Calculated properties

Crystal  Space group  System  Theory  Remark  Result  expt.
tetragonal MnNiAl  No. 129  -  PET-OMat-S (machine-learned potential)  without LO-TO splitting  highest zone-center phonon frequency 351 cm-1  -
tetragonal LuAg2GaS4  No. 82  -  PET-OMat-S (machine-learned potential)  -  lowest optical phonon at the zone centre (negative if imaginary) 29.34 cm⁻¹  -
hexagonal MgTe(10-10) covered by hexagonal Sr(10-11)  -  -  r2SCAN+rVV10  this method failed a lab check: work of separation  work of separation 0.81 J/m²  -
monoclinic Nb2ZrTiS4Se4  No. 12  -  HSE06+D3(BJ)  -  formation energy -1.27 eV/atom  -
Sn2Ta2O7  Fd-3m  -  r2SCAN+rVV10  -  volume 13.5 Å³/atom  volume 13.04 Å³/atom (diffraction)
C12H6N2O2S2  P21/c  at 6 GPa  r2SCAN0  -  calculated smallest direct gap 2.195 eV  -
CaGe2O5  P-1  -  r²SCAN  -  calculated band gap 3.36 eV  -
hexagonal Zr6FeGe2  No. 189  -  r²SCAN  -  net magnetic moment 0.32 μB/atom  -
MnAlCr4S8  F-43m  -  r²SCAN  -  log moment slope with log volume 0.47; hydrostatic bulk modulus 89.3 GPa  -
C8H18Cl3FeN2O6  C2  -  r2SCAN+U+rVV10  -  site moments (Fe) 4.00 μB  -
In2Ga3P2As3  Imm2  -  HSE06  -  lattice constant a 4.058 Å; lattice constant b 4.077 Å; lattice constant c 28.99 Å; density 5.024 g/cm³; mean distance to the nearest neighbour 2.460 Å; shortest distance from Ga to its first shell of neighbours 2.410 Å  -
Ca2InBi3  C2/c  -  r2SCAN+rVV10  -  reflectance (450 nm) 51 %; reflectance (550 nm) 55 %; reflectance (633 nm) 62 %; reflectance (650 nm) 63 %  -
rhombohedral Ca2Y2In3  No. 166  -  r²SCAN  -  colour CIELAB (L*) 77; colour CIELAB (a*) 2; colour CIELAB (b*) 4; colour CIELAB (C*) 4  -
Na2RuF6  P42/mnm  -  r²SCAN  the magnetic order is undecided  largest atomic moment 1.17 μB; magnetisation 0.00 T; lead of parallel spins over the best other order 0.0 meV per magnetic atom  -
monoclinic MnFe3As4  No. 6  -  r²SCAN  -  volume 14.7 Å³/atom  -
trigonal Be2Bi3  No. 164  no spin  r2SCAN+rVV10  -  volume 24.8 Å³/atom  -
hexagonal Ba2Ca3Si7  No. 189  -  r²SCAN  -  shear modulus 37.5 GPa; Young's modulus 91.7 GPa; Poisson ratio 0.22; density 3.31 g/cm³; hydrostatic bulk modulus 54.8 GPa; universal anisotropy index 0.06  -
hexagonal SnTeSe3  No. 186  -  r2SCAN+rVV10  -  interband ε2 (3 eV) 22; interband ε2 (5 eV) 3.9  -
monoclinic LaCuSnS3  No. 11  -  r²SCAN  -  calculated band gap 0.92 eV  -
SrPtIn6  P4/mmm  (100) surface, ending in Sr (out of SrPtIn2) over 4 In and, on the other side, ending in PtIn2 (out of SrPtIn2) over 4 In  r²SCAN  -  mean surface energy 0.82 J/m²; mean tensile surface stress averaged over directions 0.4 N/m  -
monoclinic Tl2CrPaSe4  No. 10  -  r2SCAN+rVV10  -  site moments (Cr) 3.62 μB; site moments (Pa) 0.83 μB  -
orthorhombic LaCuHf2N4  No. 63  -  r²SCAN  -  bulk modulus 204 GPa  -
trigonal InGa3N4  No. 156  -  HSE06  -  calculated least direct gap 1.86 eV; calculated band gap with spin-orbit coupling 1.86 eV  In0.25Ga0.75N (alloy, wurtzite, P63mc): band gap 2.71 eV (film, spectroscopic ellipsometry)
monoclinic Ca2InBiAs  No. 11  -  r2SCAN+rVV10  -  states at the Fermi level per eV per atom of its element (Ca 3d) 0.10; states at the Fermi level per eV per atom of its element (In 5s) 0.075; states at the Fermi level per eV per atom of its element (In 5p) 0.19; states at the Fermi level per eV per atom of its element (Bi 6s) 0.028; states at the Fermi level per eV per atom of its element (Bi 6p) 0.28; states at the Fermi level per eV per atom of its element (As 4s) 0.003  -
SrLaMgRuO6  Pc  -  r²SCAN  -  calculated least direct gap 1.47 eV  -
cryolite-type Na3VF6  -  -  r2SCAN+U shifted to the HSE06 gap  -  onset of direct absorption at 1 per μm 7.34 eV; calculated onset above band gap 3.62 eV; onset of direct absorption at 10 per μm 7.60 eV; direct absorption at 589 nm 0.00 per μm; efficiency of an ideal solar cell 0.5 μm thick by direct absorption 0.1 %  -
hexagonal Ca3AgSn3Bi2  No. 189  -  r2SCAN+rVV10  -  absorption of a small sphere in water (400 to 700 nm) 13 μm²/μm³; absorption of a small sphere in water (700 to 1350 nm) 9.2 μm²/μm³  -
scheelite-type NaDyW2O8  No. 82  -  r²SCAN  -  energy of a vacancy of O in a face 4.92 eV  -
tetragonal LiMnAs  No. 129  -  r²SCAN  -  elastic constant (C11) 105 GPa; elastic constant (C12) 18.5 GPa; elastic constant (C13) 23.7 GPa; elastic constant (C33) 90.3 GPa; elastic constant (C44) 34.4 GPa; elastic constant (C66) 34.2 GPa  -
trigonal Ta3C2  No. 164  -  r²SCAN  -  shear modulus 165 GPa; Young's modulus 417 GPa  -
monoclinic LaCdB5O10  No. 14  -  r²SCAN  -  electron mass (along b) 4.5 m_e; electron mass (at 13° from c) 5.4 m_e; electron mass (at 13° from the normal to the bc plane) 12 m_e  -
orthorhombic Sn3Te2Se  No. 71  -  r2SCAN+rVV10  -  field gradient Vzz (Te) -2.31 ×10²¹ V/m²; field gradient's asymmetry (Te) 0.46; field gradient Vzz (Se) 3.42 ×10²¹ V/m²  -